Computed values

Formula  Symmetry  Case  Functional  Remark  V/N [Å^3/atom]  lab value
A-type Y2O3  P-3m1  -  mBEEF  -  13.7  Y2O3 (Ia-3): volume 15.07 Å³/atom (298 K, diffraction)
Ta2WMoN4  P3m1  at 8 GPa  PBEsol  -  10.1  -
BaSnO3  R-3c  -  HSE06  doubtful  14.0  BaSnO3 (Pm-3m): volume 13.87 Å³/atom (diffraction)
MgPb3S4  C2/m  +1% biaxial strain in the (001) plane  r2SCAN  -  24.8  -
Ba8ZnN2  C2/m  -  r²SCAN+rVV10  -  52.4  -
MgPt5Sn  P4/mmm  -  r2SCAN  -  17.0  -
BaMgPdZn2  Imm2  -  r2SCAN  -  22.8  -
WTa5Al2  P-4m2  -  r2SCAN  -  17.0  -
Mg2Zr2Zn  I4/mmm  -  HSE06  -  20.7  -
BaAu4Al4  I4/m  -  r2SCAN  -  21.1  -
YTaO4  Cmc21  -3% uniaxial strain along [001]  PET-MAD-S 1.6+D3(BJ) (machine-learned potential)  -  12.8  unstrained YTaO4 (P2/c): volume 12.25 Å³/atom (diffraction)
Sn  C2/m  -  PBEsol  -  37.1  Sn (I41/amd): volume 27.05 Å³/atom (diffraction)